We ran r2SCAN meta-GGA on Sr3Rh7Cu2 [R-3m] and found that its volume scaling exponent of the magnetic moment is 3.78 and its hydrostatic bulk modulus is 125 GPa. When Sc3VO7 [C2221] is calculated with r2SCAN+rVV10, the theoretical widest band gap in the vicinity of the Fermi level is 1.791 eV and the theoretical E_LUMO − E_HOMO is 1.791 eV. When Cu3SbSe4 [I-42m] is calculated with optB88-vdW, the orientation-averaged shear modulus G is 18.6 GPa, the polycrystalline elastic modulus E is 50.5 GPa, the ν (polycrystalline) is 0.359, the C11 is 76.1 GPa, the C12 is 52.2 GPa and the C13 is 51.8 GPa. Experimentally, Cu3SbSe4 (I-42m) has a shear modulus of 19 GPa (298 K), a Young's modulus of 53 GPa (298 K) and a Poisson's ratio of 0.3 (polycrystal, 96.6% dense, 295 K, from measured sound velocities). We ran DFT (PBEsol) on a neutral ruthenium monovacancy (V(Ru)) in RuPdSi4 [R-3m] (24 atoms per supercell, pure elements as reference) and found that its ΔEf is 1.88 eV. When an oxygen monovacancy (V(O)) in LiNbO3-type magnesium titanium trioxide is calculated with DD-RSH-CAM (remark: further charges may be stable), the charge-state transition level (2+/1+) referenced to the VBM is 4.48 eV, the charge-state transition level (2+/1+) under the CBM is 1.97 eV, the charge-state transition level (1+/0) referenced to the VBM is 5.11 eV and the charge-state transition level (1+/0) under the CBM is 1.35 eV. We ran r2SCAN meta-GGA on Sc5TiRu6 [Immm] and found that its interband contribution to ε2 at 3 eV is 17 and its interband contribution to ε2 at 5 eV is 14. When holes in CaMg2Sb2 [P-3m1] is calculated with HSE06 + SOC, the thermoelectric power (TEP) at 600 K with doping of 1e+18 per cubic centimetre is 475 uV/K, the thermoelectric power (TEP) at 600 K with doping of 1e+19 per cubic centimetre is 285 uV/K and the thermoelectric power (TEP) at 600 K with doping of 1e+20 per cubic centimetre is 133 uV/K. We ran r2SCAN meta-GGA on Ca3La2 [R-3m] and found that its magnetization M is 0.00 μB/atom. We ran r2SCAN meta-GGA on La2Ir9B6 [P6/mmm] (remark: metallic, and in good metals electrons carry most of the heat) and found that its Pugh ratio (K/G) is 1.85, its speed of longitudinal sound waves is 5.45 km s⁻¹, its transverse elastic wave velocity vt is 3.05 km s⁻¹, its average sound speed v_avg is 3.40 km s⁻¹, its Debye temperature TD is 418 K and its κL,min is 1.1 W/(m K). When SrLa3VO8 [Cmcm] is calculated with r2SCAN meta-GGA, the conduction-band effective mass along a is 3.1 m0 and the electron effective mass me* along the c direction is 4.3 m0. We ran r2SCAN+rVV10 on I41/amd tin(101)/Fm-3m niobium nitride (100), fit 2 and found that its work of separation is 1.25 J/m^2, its d_min (film–substrate) is 2.94 Å and its contact potential difference is 1.22 eV. We ran r2SCAN meta-GGA on CaPt4Si2 [P42/mnm] and found that its interband contribution to ε2 at 0.5 eV is 69, its interband contribution to ε2 at 0.75 eV is 43, its interband contribution to ε2 at 1 eV is 23, its interband contribution to ε2 at 1.25 eV is 17, its interband contribution to ε2 at 1.5 eV is 16 and its interband contribution to ε2 at 2 eV is 22.